Experimental results

- Fe2SiO4 (Pnma, Z = 4, quoted from Fujino et al.): conventional cell volume (measured) 307.4 Å³
- K2FeP2S6 (P21/c, 22 atoms per cell, diffraction): conventional cell volume (measured) 534.3 Å³
- BiOCl (tetragonal, P4/nmm, Z = 2): conventional cell volume (measured) 111.6 Å³
- Ru (P63/mmc, 2 atoms per cell, diffraction): conventional cell volume (measured) 27.15 Å³
- Cu2FeGeS4 (I-42m, Z = 2, 295 K, powder XRD): conventional cell volume (measured) 299.5 Å³
- VAl3 (D0_22, I4/mmm, 8 atoms per cell): conventional cell volume (measured) 119 Å³
- BaCoS2 (Cmme, 16 atoms per cell, 295 K, diffraction): conventional cell volume (measured) 373.5 Å³
- K2PdCl4 (P4/mmm, 7 atoms per cell, single crystal, X-ray diffraction): conventional cell volume (measured) 205.8 Å³
- In5S5Cl (P21/m, 22 atoms per cell, diffraction): conventional cell volume (measured) 520.4 Å³
- PbTiO3 (tetragonal, P4mm, 5 atoms per cell): conventional cell volume (measured) 63.14 Å³
- Ca5Ge3O11 (P-1, 38 atoms per cell, diffraction): conventional cell volume (measured) 516.8 Å³
- TiNiSn (F-43m, Z = 4, quoted from Jeitschko): conventional cell volume (measured) 209.7 Å³
- Ca3TaGa3Si2O14 (P321, 23 atoms per cell, single crystal, 293 K, single-crystal X-ray diffraction): conventional cell volume (measured) 283.8 Å³
- LaFeO3 (orthorhombic perovskite, Pnma, Z = 4, powder, 300 K, Pbnm setting): conventional cell volume (measured) 243.1 Å³
- HgF2 (fluorite type, Fm-3m, 12 atoms per cell): conventional cell volume (measured) 170 Å³
- GeNi2Zn3 (Ni2SiZn3 type, Fd-3m, Z = 16, X-ray diffraction): conventional cell volume (measured) 1288 Å³